Task: estimate the LDA result for TaNb2S6H3 in Cm, No. 8.
Answer: volume 14.1 Å3/atom

Q: What does r2SCAN give for Ba4YSn3O12 in Im-3m, No. 229?
A: The volume is 14.9 Å3/atom.

Task: estimate the SevenNet-0 (machine-learned potential) result for Zr5VC6 in C2/m, No. 12.
Answer: volume 12.6 Å3/atom

Task: estimate the r2SCAN result for TaCo2Ga in I4/mmm.
Answer: volume 12.9 Å3/atom
In the lab, TaCo2Ga (Fm-3m) shows a volume of 12.99 Å³/atom (diffraction).

Task: estimate the r2SCAN result for AuInTe4 in C2/m, No. 12.
Answer: volume 30.2 Å3/atom

Q: What does r2SCAN+SOC give for IrAl3 in Cmcm, No. 63?
A: The volume is 14.9 Å3/atom.

Q: What does r2SCAN+D3(BJ) give for BaTiSe3 in P4mm, No. 99?
A: The volume is 25.6 Å3/atom.

Task: estimate the r2SCAN result for LaMgGeH in P4/nmm.
Answer: volume 19.0 Å3/atom

Q: What does GFN1-xTB (tight binding) give for Ti6O in P-31m (-2% biaxial strain in the (11-20) plane)?
A: The volume is 15.5 Å3/atom.
In experiments on unstrained Ti6O (P-31m), the volume is 15.43 Å³/atom (diffraction).

Q: What does r2SCAN+rVV10 give for Ca5YSe6 in C2/m, No. 12?
A: The volume is 25.2 Å3/atom.

Task: estimate the r2SCAN result for TiS in P-6m2, No. 187.
Answer: volume 14.8 Å3/atom
As measured, TiS (R-3m) has a volume of 14.86 Å³/atom (diffraction).

Q: What does PET-OMAD-S (machine-learned potential) give for In2GaAlP4 in R3m, No. 160 ((0001) in-plane biaxial strain of -1.6%)?
A: The volume is 22.3 Å3/atom.

Q: What does r2SCAN+rVV10 give for BiScO4 in P2/c, No. 13?
A: The volume is 12.5 Å3/atom.

Task: estimate the SevenNet-l3i5 (machine-learned potential) result for VRuAu2 in P4/mmm, No. 123.
Answer: volume 15.8 Å3/atom

Q: What does r2SCAN give for KNbTeO6 in P312, No. 149?
A: The volume is 15.9 Å3/atom.

Q: What does MS0 give for SrCu2S2 in P-3m1, No. 164?
A: The volume is 18.5 Å3/atom.

Task: estimate the PET-MAD-S 1.6 (machine-learned potential) result for Cd4SeSPo2 in Ama2, No. 40.
Answer: volume 32.2 Å3/atom

Task: estimate the PBEsol result for HfWSi2C4 in P3m1, No. 156 (ordered, space group P3m1, 40% unlike pairs).
Answer: volume 12.3 Å3/atom

Task: estimate the r2SCAN+rVV10 result for BaCaCdSb2 in Cmc2_1, No. 36.
Answer: volume 32.8 Å3/atom

Q: What does r2SCAN give for Pd3Al in Pm-3m, No. 221?
A: The volume is 14.5 Å3/atom.

Q: What does r2SCAN+rVV10 give for C10H15NO3 in P2_1, No. 4?
A: The volume is 7.6 Å3/atom.

Q: What does r2SCAN give for EuSi7N10 in Pc, No. 7?
A: The volume is 11.8 Å3/atom.

Task: estimate the r2SCAN result for ReAlGe in I4mm.
Answer: volume 14.2 Å3/atom

Q: What does PET-MAD-S 1.6 (machine-learned potential) give for Na2ZrF6 in P-31m, No. 162?
A: The volume is 13.8 Å3/atom.
Experiment gives Na2ZrF6 (P21/c) a volume of 13.34 Å³/atom (diffraction).

Q: What does optB88-vdW give for LaRu2Si2B in P4/mmm, No. 123?
A: The volume is 16.0 Å3/atom.

Task: estimate the r2SCAN result for MnCuAu2 in Fm-3m, No. 225.
Answer: volume 15.5 Å3/atom

Task: estimate the r2SCAN+rVV10 result for Cu2Hg2SnO5 in P1.
Answer: volume 13.1 Å3/atom

Task: estimate the B3LYP result for rhombohedral B4C in R-3m.
Answer: volume 7.4 Å3/atom

Q: What does r2SCAN give for InGa4N5 in Imm2, No. 44?
A: The volume is 12.2 Å3/atom.

Task: estimate the r2SCAN result for a random alloy of Ca0.5Sr0.5Rh2Ge2 in I4/mmm, No. 139.
Answer: volume 18.4 Å3/atom

Q: What does r2SCAN give for Mg3Ag3AuZn2 in P-62m, No. 189?
A: The volume is 17.1 Å3/atom.

Q: What does r2SCAN give for BaLaAg10 in Pmmm, No. 47?
A: The volume is 22.0 Å3/atom.